r2SCAN meta-GGA predicts that Ca₆Mg₅Sn [Cmmm, No. 65] has an ε2^inter(0.5 eV) of 73, an ε2^inter(0.75 eV) of 27, an ε2^inter(1 eV) of 17, an ε2^inter(1.25 eV) of 16, an ε2^inter(1.5 eV) of 15 and an ε2^inter(2 eV) of 12. r2SCAN+rVV10 predicts that Y₄NCl₆ [Pbam, No. 55] has a density of states at the Fermi energy of 0.25 per eV per atom. r2SCAN meta-GGA gives Sr₂AlRhO₆ [Fm-3m, No. 225] a bulk modulus K of 182 GPa. r2SCAN meta-GGA gives Tb₂FeCo₂ [Immm, No. 71] (remark: 4f moments left out) a net spin moment of 0.00 μ_B/atom. MACE-MPA-0 (machine-learned potential) predicts that EuBi₂O₄I [P4/mmm, No. 123] has a formation energy of -1.84 eV atom⁻¹. r2SCAN+rVV10 shifted to the HSE06 gap gives CsTl2In3Br6 [C2/m] a calculated excess of the optical onset over the energy gap of 0.07 eV, a direct absorption onset at α = 10 μm⁻¹ of 3.25 eV, a direct-transition absorption coefficient α(589 nm) of 0.00 per μm and a maximum theoretical PV efficiency for a 0.5-micrometer-thick absorber (direct absorption only) of 10.2 %. r2SCAN meta-GGA predicts that W₅RuIr₄ [P4/mmm, No. 123] has an ε2^inter(0.5 eV) of 45, an ε2^inter(0.75 eV) of 21, an ε2^inter(1 eV) of 21, an ε2^inter(1.25 eV) of 27, an ε2^inter(1.5 eV) of 30 and an ε2^inter(2 eV) of 27. r2SCAN meta-GGA gives a defect pair of a carbon atom occupying a phosphorus lattice site and phosphorus on the indium site in zinc-blende indium(III) phosphide a trap level Et − Ev (0/1+) of 0.97 eV and an acceptor ionization energy (1-/0) of 1.05 eV. PBE0 predicts that HfSiO₄ (hafnium orthosilicate) [P6₄22, No. 181] (remark: without LO-TO splitting) has a highest optical phonon frequency at Γ of 1126 cm-1. In the lab, HfSiO4 (I41/amd) shows a highest zone-centre phonon of 1022 cm⁻¹ (powder, Raman spectroscopy). r2SCAN meta-GGA predicts that In₄B₂P₃As₃ [P3m1, No. 156] (at 4 GPa) has a lowest optical phonon frequency at Γ (imaginary shown as negative) of 25.05 cm-1. r2SCAN meta-GGA gives SrPd₃Al₅ [Cmcm, No. 63] a dip position in the reflection spectrum of 460 nm and a reflectivity at the dip wavelength of 40 %. r2SCAN meta-GGA predicts that K₄HClBr₂ [P2/m, No. 10] (+1.5% biaxial strain in the (001) plane) has a lowest optical phonon frequency at Γ (imaginary shown as negative) of 46.80 cm-1, a mean electronic dielectric constant ε∞ of 2.417 and a zero-frequency electronic refractive index (directional average) of 1.555. r2SCAN+rVV10 predicts that AsHSe₂ [P-1, No. 2] has a H quadrupolar coupling magnitude of 0.113 MHz and a max. NQR freq. (H) of 0.088 MHz. SevenNet-l3i5+D3(BJ) (machine-learned potential) gives BiTeF [P6₃mc, No. 186] a formation energy of -1.14 eV atom⁻¹. r2SCAN+U predicts that the (010) surface of VO2 [Pca21] (ending in O over V, O and O) has a directionally averaged tensile surface stress of -1.8 N/m. r2SCAN+rVV10 predicts that bcc Li(110)/orthorhombic BaPd(010), coincidence cell 2 has an interface separation energy of 0.617 J m⁻², a shortest nearest-neighbor distance across the interface of 2.80 angstrom and a contact potential difference of 0.983 eV. revTPSS predicts that elpasolite cesium sodium iron chloride has a largest single-site spin moment (m_max) of 3.919 μB. When Cs2NaFeCl6 (Fm-3m) is measured, the ordered moment is 3.4 μB (for Fe, 1.5 K, neutron powder diffraction). r2SCAN meta-GGA predicts that InGaAsSb [Pmn21] has a lowest optical phonon frequency at Γ (imaginary shown as negative) of 37.94 cm-1, a κl,avg (300 K) of 10.03 W m⁻¹ K⁻¹ and an isotopically pure lattice thermal conductivity κ_pure at 300 K, averaged over x, y and z of 10.10 W m⁻¹ K⁻¹. r2SCAN+rVV10 with HSE06 band edges gives a bromine atom occupying a selenium lattice site in Ga₇Se₁₀ [R32, No. 155] (site 9d at 0.59 0 0, in the growth that favours it most) (remark: further charges may be stable) a defect formation energy ΔHD,q (q = +1, EF = EV) of -0.56 eV, a defect formation energy ΔHD,q (q = 0, EF = EV) of 1.29 eV and a defect formation energy ΔHD,q (q = -1, EF = EV) of 3.11 eV. r2SCAN meta-GGA predicts that AgCr₂PaO₈ [I-4m2, No. 119] has a shear modulus of elasticity of 34.1 GPa, a Young's modulus E of 94.6 GPa, a ν of 0.39, a ρ of 5.94 g cm⁻³, a B of 142 GPa and a universal anisotropic index of 1.5. HSE06 hybrid DFT gives La2GeSe [P4/mmm] a calculated energy band gap of 0.00 eV. r2SCAN meta-GGA predicts that La8Si5As [I-4] has a density of states at the Fermi energy of 0.81 per eV per atom. HSE06@PBE gives CdSnO3 [R3c] a calculated energy band gap of 2.33 eV. In the lab, CdSnO3 (Pnma) shows a band gap of 3.0 eV (powder). DFT-LDA gives NiZr₂Te₂ [P-3m1, No. 164] a net spin moment of 0.00 μ_B/atom. r2SCAN meta-GGA gives PdGaAl₄ [I4₁/amd, No. 141] an ε2^inter(3 eV) of 27 and an ε2^inter(5 eV) of 5.6. r2SCAN+rVV10 predicts that P42/mnm MoO2(101) on P6/mmm YSi2(10-11) has an interface separation energy of 1.85 J m⁻² and a shortest nearest-neighbor distance across the interface of 1.71 angstrom. r2SCAN+rVV10 predicts that a Ca(111) coating on Ti-terminated Ti₂AlN(0001) (211 MAX type) has a work of interfacial separation per unit area of 2.34 J m⁻², an adhesion energy Wad (capped at twice the metal's surface energy) of 1.12 J m⁻², a contact angle (CA) of 0 deg and an interfacial separation of 2.85 angstrom. DFT-LDA gives Rb₂GeBr₃Cl₂I [P1, No. 1] a harmonic average of the effective mass of holes over crystal directions of 0.861 m₀. r2SCAN+rVV10 gives KPbLaCl6 [P42nm] a K 3p electron count per atom (filled states) of 6.0, a K 3p-band center vs. VBM (occupied states) of -11.18 eV, a Pb 6s electron count per atom (filled states) of 2.0, a Pb 6s-band center vs. VBM (occupied states) of -5.50 eV, a Pb 6p electron count per atom (filled states) of 1.2 and a La 5d electron count per atom (filled states) of 1.5. r2SCAN+rVV10 gives CsInTe₂ [I4/mcm, No. 140] (temperature: 300) a lattice contribution to the thermal conductivity at 300 K, maximized over direction (Boltzmann equation, r2SCAN functional) of 2.08 W m⁻¹ K⁻¹, an isotope-pure κph at T = 300 K, averaged over directions (BTE, r2SCAN) of 1.30 W m⁻¹ K⁻¹, a four-phonon contribution to the total scattering rate of heat-carrying phonons at 300 K (BTE, r2SCAN) of 11.7 %, a phonon MFP at 50% of cumulative κL at 300 K from the Boltzmann transport equation with r2SCAN of 12.2 nm, a lattice contribution to the thermal conductivity along a at 300 K (Boltzmann transport, r2SCAN functional) of 0.90 W m⁻¹ K⁻¹ and a lattice contribution to the thermal conductivity along b at 300 K (Boltzmann transport, r2SCAN meta-GGA) of 0.90 W m⁻¹ K⁻¹. r2SCAN meta-GGA gives LaRu2IrB2 [Cmmm] a density of states at the Fermi energy of 0.52 per eV per atom. HSE06 + spin-orbit coupling predicts that mobile holes (h⁺) in Ba₃SeS₂ [Immm, No. 71] has a Seebeck coefficient at 300 K and a carrier concentration of 1e+18 cm⁻³ of 571 μV K⁻¹, a Seebeck coefficient at 300 K and a carrier concentration of 1e+19 cm⁻³ of 377 μV K⁻¹, a Seebeck coefficient at 300 K and a carrier concentration of 1e+20 cm⁻³ of 209 μV K⁻¹ and a Seebeck coefficient at 300 K and a carrier concentration of 1e+21 cm⁻³ of 91 μV K⁻¹.